Simulation summary

We ran BEEF-vdW on HoCoO3 (space group Pnma) (remark: 4f levels left out) and found that its calculated smallest direct gap is 0.48 eV.
When ZrSn3O8 (space group P2/m) is calculated with DFT-r2SCAN, the calculated smallest direct gap is 2.34 eV.
We ran r2SCAN+U on RbBaUO4 (space group I4mm) and found that its calculated smallest direct gap is 2.39 eV and its calculated band gap including spin-orbit coupling is 1.96 eV.
When ZnMnIn2F6 (space group Fm-3m) is calculated with r2SCAN+U, the calculated smallest direct gap is 3.09 eV.
We ran r2SCAN+rVV10 on BiAl2O3F3 (space group P31m) and found that its calculated smallest direct gap is 5.46 eV.
We ran DFT-HSE06 on ZnSb2 (space group P2_1/c) and found that its calculated smallest direct gap is 0.87 eV.
When double perovskite Sr2NdTaO6 is calculated with DFT-r2SCAN (remark: 4f levels left out), the calculated smallest direct gap is 4.39 eV, the calculated band gap including spin-orbit coupling is 4.19 eV and the calculated direct gap Eg,dir with spin-orbit coupling included is 4.29 eV.
We ran DFT-HSE06 on Cs2LiInAs2 (space group Ibam) and found that its calculated smallest direct gap is 1.74 eV and its calculated band gap including spin-orbit coupling is 1.59 eV.
When Na6Zn(SO4)4·2H2O (space group P-1) is calculated with DFT-r2SCAN, the calculated smallest direct gap is 5.83 eV.
We ran r2SCAN+rVV10 on Bi2SiS5 (space group P2_1/c) and found that its calculated smallest direct gap is 2.26 eV.
We ran r2SCAN+rVV10 on KLiCuI3 (space group P21/m) and found that its calculated smallest direct gap is 2.72 eV and its calculated band gap including spin-orbit coupling is 2.66 eV.
We ran DFT-r2SCAN on Y2O2S (space group I4/mmm) and found that its calculated smallest direct gap is 3.36 eV.
We ran r2SCANh on Tl2HgTe2 (space group Pbam) and found that its calculated smallest direct gap is 1.24 eV, its ρ_calc is 7.72 g/cm3 and its energy above the convex hull of competing phases is 42 meV per atom.
We ran DFT-HSE06 on MgZn4O5 (space group P3m1) and found that its calculated smallest direct gap is 2.73 eV. When Zn0.8Mg0.2O (alloy, Fm-3m) is measured, the smallest direct gap is 4.73 eV (film, abstract says band gap).
We ran DFT-r2SCAN on elpasolite Rb2NaScF6 and found that its calculated smallest direct gap is 7.82 eV.
We ran DFT-HSE06 on Ag3OsCl8 (space group C222) and found that its calculated smallest direct gap is 0.34 eV.
We ran r2SCAN+rVV10 on AgAuIn2Te4 (space group P-42m) and found that its calculated smallest direct gap is 0.76 eV.
When C18H8Mn2O6 (space group P2_1/c) is calculated with r2SCAN+rVV10, the calculated smallest direct gap is 3.11 eV.
We ran DFT-HSE06 on KTlCu2Br4 (space group I222) and found that its calculated smallest direct gap is 3.87 eV, its calculated band gap including spin-orbit coupling is 3.17 eV and its calculated direct gap Eg,dir with spin-orbit coupling included is 3.17 eV.
When Mn2NbO3(PO4) (space group Cm) is calculated with DFT-HSE06, the calculated smallest direct gap is 4.13 eV.
When β′-As2Te3 is calculated with r2SCAN+rVV10, the calculated smallest direct gap is 0.42 eV and the calculated band gap including spin-orbit coupling is 0.28 eV. In experiments on As2Te3 (C2/m), the band gap is 1.0 eV (298 K).
We ran DFT-HSE06 on EuGa2Se4 (space group Cccm) and found that its calculated smallest direct gap is 1.89 eV.
When AlHI2 (space group P2_1) is calculated with DFT-HSE06, the calculated smallest direct gap is 3.66 eV and the calculated band gap including spin-orbit coupling is 3.47 eV.
When K24Mo11O45 (space group P1) is calculated with DFT-HSE06, the calculated smallest direct gap is 1.66 eV.